Calculated properties

[PBE] MnFeB2 in P21/m: D_calc = 6.74 g/cc, energy above the lowest-energy combination of other phases = 1 meV/atom, cohesion energy = 5.77 eV per atom, DOS at EF = 0.47 per eV per atom
[PBEsol] Nb2Ta2CN3 in Cm, +3% [100] uniaxial strain: calculated E_gap = 0.00 eV
[PET-OMAD-S (machine-learned potential)] Pb3MgS4 in Pm-3m: θD^el = 244.9 K
[PBE] sodium pyrosulfate in P1: net spin moment = 0.00 μB per atom
[PET-MAD-S 1.6 (machine-learned potential)] magnesium germanium nitride in R3m: minimum optical phonon frequency ω_min at the Γ point (imaginary modes negative) = 171.1 1/cm
[r²SCAN+rVV10] Th2SiTe2 in R-3m: net spin moment = 0.00 μB per atom
[PBEsol] cubic tin monophosphide: D_calc = 5.93 g/cc, DOS at EF = 0.31 per eV per atom; vs measured: density = 5.86 g/cm³ (NaCl type, high-pressure phase quenched to ambient, powder X-ray diffraction)
[r²SCAN] zinc chloride in P-31m: average volume per atom = 20.1 Å^3/atom; vs measured: ZnCl2 (P21/c): volume = 25.33 Å³/atom (diffraction)